{"formula": "Nb6Cr", "sg": "C2/m, No. 12", "case": "uniaxial strain ∥ [100]: -0.5%", "xc": "HSE12s", "computed band-gap energy [eV]": 0.0}
{"formula": "Ba2MgMoO6", "sg": "Fm-3m, No. 225", "measured": "band gap = 2.7 eV (powder, diffuse reflectance)", "xc": "LDA", "computed band-gap energy [eV]": 2.0}
{"formula": "Cs2P2S6", "sg": "Immm", "xc": "GW (G₀W₀@r2SCAN)", "computed band-gap energy [eV]": 4.0}
{"formula": "C13H11Br2N2Sb", "sg": "Cm, No. 8", "case": "-0.8% isotropic strain within the (001) plane", "xc": "r²SCAN", "computed band-gap energy [eV]": 2.2}
{"formula": "LiSbSe2", "sg": "R-3m, No. 166", "xc": "revPBE0", "computed band-gap energy [eV]": 1.8}
{"formula": "ordered W0.25Mo0.75S2", "sg": "R3m, No. 160", "xc": "HSE06+D3", "computed band-gap energy [eV]": 1.3}
{"formula": "MgHg30Be8TcSe40", "sg": "P1", "xc": "r2SCAN+rVV10", "computed band-gap energy [eV]": 0.0}
{"formula": "Cs6RaBr8", "sg": "R-3", "xc": "HSE06", "computed band-gap energy [eV]": 5.3}
{"formula": "NiAgCu2", "sg": "P2/m, No. 10", "xc": "WC", "computed band-gap energy [eV]": 0.0}
{"formula": "RbCrSe2", "sg": "R-3m", "xc": "HSE06", "computed band-gap energy [eV]": 1.6}
{"formula": "Ta3WMo2", "sg": "P4/mmm, No. 123", "xc": "SCAN", "computed band-gap energy [eV]": 0.0}
{"formula": "C6H12O12·2H2O", "sg": "P-1, No. 2", "xc": "r2SCAN+rVV10", "computed band-gap energy [eV]": 5.5}
{"formula": "NpMoO4(OH)2", "sg": "P-1", "xc": "HSE06", "computed band-gap energy [eV]": 2.0}
{"formula": "HgCd2SeS2", "sg": "P3m1, No. 156", "xc": "HSE06", "computed band-gap energy [eV]": 0.9}
{"formula": "MgSn2As2S2", "sg": "R-3m", "xc": "HSE06+D3", "computed band-gap energy [eV]": 1.6}
{"formula": "Au8Al2Ge", "sg": "C2/m, No. 12", "xc": "HSE06", "computed band-gap energy [eV]": 0.0}
{"formula": "MgCoB", "sg": "P4/nmm, No. 129", "xc": "PBEsol", "computed band-gap energy [eV]": 0.0}
{"formula": "Sm2BiHO", "sg": "I-4m2, No. 119", "xc": "HSE06", "remark": "4f levels left out", "computed band-gap energy [eV]": 0.0}
{"formula": "MgHg5ZnTe7", "sg": "R3m", "xc": "HSEsol", "computed band-gap energy [eV]": 0.3}
{"formula": "Ta2Re", "sg": "I4/mmm", "case": "on the lattice of Ta2Cr", "xc": "r²SCAN", "computed band-gap energy [eV]": 0.0}
{"formula": "TiMnCoSn", "sg": "F-43m, No. 216", "xc": "r²SCAN", "computed band-gap energy [eV]": 0.0}
{"formula": "Ca2MnAg3Ge4", "sg": "C222, No. 21", "xc": "HSE06", "computed band-gap energy [eV]": 0.0}
{"formula": "BaSiSb2O8", "sg": "C2/m, No. 12", "case": "same cell size and shape as BaSiP2O8", "xc": "PBEsol", "computed band-gap energy [eV]": 1.2}
{"formula": "Ga4AlP3NSb", "sg": "Cm, No. 8", "xc": "r²SCAN", "computed band-gap energy [eV]": 0.0}